- LaPtPdAl2 (P4/nmm): PBEsol+DMFT Sommerfeld coefficient 8.380 mJ/(mol K²)
- BaPd4O8 (R-3m), on the lattice of BaNi4O8: PBEsol+DMFT Sommerfeld coefficient 33.11 mJ/(mol K²)
- Ti3Fe2Al (#123): PBEsol+DMFT Sommerfeld coefficient 16.674 mJ/(mol K²)
- FeIr2Zn (#123), +3% (001) biaxial strain, out-of-plane dimension fixed: PBEsol+DMFT Sommerfeld coefficient 38.668 mJ/(mol K²)
- LaNiO3 (#74), -1.5% (001) biaxial strain: PBEsol+DMFT Sommerfeld coefficient 9.065 mJ/(mol K²); vs experimental value: LaNiO3 (R-3c): Sommerfeld coefficient = 11.7 mJ/(mol K²) (on a single crystal)
- RhPt2Sn (P4/mmm), -1.2% uniaxial strain along [110]: PBEsol+DMFT Sommerfeld coefficient 7.064 mJ/(mol K²)
- Na2Rh (#225): PBEsol+DMFT Sommerfeld coefficient 94.47 mJ/(mol K²)
- PdPt3Ge2 (#26): PBEsol+DMFT Sommerfeld coefficient 2.838 mJ/(mol K²)
- (101) Ba3Cu2O6 surface (#139), 3.8 Å thick layer: PBEsol+DMFT Sommerfeld coefficient 49.65 mJ/(mol K²)
- Ti6HfAl (#187), -0.5% (0001) biaxial strain: PBEsol+DMFT Sommerfeld coefficient 20.424 mJ/(mol K²)
- W2TiSe4Te2 (#156): PBEsol+DMFT Sommerfeld coefficient 10.044 mJ/(mol K²)
- WCr2, (001)-oriented film, about 13 Å thick, with manganese in place of the outermost chromium: PBEsol+DMFT Sommerfeld coefficient 9.357 mJ/(mol K²)
- TaRh2 (Cmcm), (001) surface, 9.7 Å film: PBEsol+DMFT Sommerfeld coefficient 5.112 mJ/(mol K²)
- Zr3PtPd2Al3 (#189): PBEsol+DMFT Sommerfeld coefficient 15.021 mJ/(mol K²)
- HfVS4 (#12): PBEsol+DMFT Sommerfeld coefficient 23.904 mJ/(mol K²)
- Hf3TiCN3 (#221): PBEsol+DMFT Sommerfeld coefficient 7.688 mJ/(mol K²)
- Zr2MoGe6 (C222): PBEsol+DMFT Sommerfeld coefficient 5.454 mJ/(mol K²)
- Ti6CON (#102): PBEsol+DMFT Sommerfeld coefficient 13.221 mJ/(mol K²)
- Hf2Mn3Ga (#166), -0.5% (0001) biaxial strain: PBEsol+DMFT Sommerfeld coefficient 22.068 mJ/(mol K²)
- TiGaAl2 (I4/mmm): PBEsol+DMFT Sommerfeld coefficient 4.040 mJ/(mol K²)
- TiCo4Pt (#216): PBEsol+DMFT Sommerfeld coefficient 73.74 mJ/(mol K²)
- NbGa (#63): PBEsol+DMFT Sommerfeld coefficient 1.264 mJ/(mol K²)
- WIrCoCu (#216): PBEsol+DMFT Sommerfeld coefficient 20.408 mJ/(mol K²)
- MoVSe2Te2 (#156): PBEsol+DMFT Sommerfeld coefficient 21.396 mJ/(mol K²)
- Co2ZnGe (#65): PBEsol+DMFT Sommerfeld coefficient 7.936 mJ/(mol K²)
- RhNi3Cu4 (#139), at 5 GPa: PBEsol+DMFT Sommerfeld coefficient 68.208 mJ/(mol K²)
- Co3Ga (#221), +1% (001) biaxial strain: PBEsol+DMFT Sommerfeld coefficient 48.48 mJ/(mol K²)
- YTiP2 (#166): PBEsol+DMFT Sommerfeld coefficient 6.484 mJ/(mol K²)
- DyNi2Ge2 (#139): PBEsol+DMFT Sommerfeld coefficient 8.480 mJ/(mol K²)
- L12 Ni3Ga: PBEsol+DMFT Sommerfeld coefficient 22.700 mJ/(mol K²); vs experimental value: Sommerfeld coefficient = 24 mJ/(mol K²) (Cu3Au type)
- rhombohedral LaCuO3: PBEsol+DMFT Sommerfeld coefficient 3.660 mJ/(mol K²)
- HfRu3B (#221): PBEsol+DMFT Sommerfeld coefficient 5.720 mJ/(mol K²)